First-principles data

1. monoclinic Y4PSe2S in P2/m: WC calculated energy gap 0.0 eV
2. L12 TiPd3, (111) in-plane biaxial strain of +0.75%: HISS calculated energy gap 0.0 eV
3. monoclinic SrSn5Se6 in C2/m: r2SCAN+rVV10 calculated energy gap 0.2 eV
4. rhombohedral Ca2AsSe in R-3m: DFT (r2SCAN) calculated energy gap 0.0 eV
5. C13H10Br2N2O in P21212: hybrid DFT (HSE06) calculated energy gap 4.5 eV
6. monoclinic KSO2Cl in P2_1: hybrid DFT (HSE06) calculated energy gap 4.4 eV
7. tetragonal Fe2ScO in I4_1/amd, constrained to the Fe2InO lattice: DFT (r2SCAN) calculated energy gap 0.0 eV
8. rhombohedral CuSnCl6 in R-3: DFT-PBEsol calculated energy gap 0.0 eV
9. PtGeSe3 in C2/m: r2SCAN+rVV10 calculated energy gap 0.8 eV
10. Ba4SrO5 in Cmcm: hybrid DFT (HSE06) calculated energy gap 3.5 eV
11. fergusonite LaNbO4, (001) in-plane biaxial strain of +1.2%: DD-PBE0 calculated energy gap 6.2 eV; vs experiment: unstrained LaNbO4 (monoclinic fergusonite, C2/c): band gap = 4.35 eV (powder, UV-vis diffuse reflectance)
12. Ba3Sr4Sn4 in Immm: hybrid DFT (HSE06) calculated energy gap 0.4 eV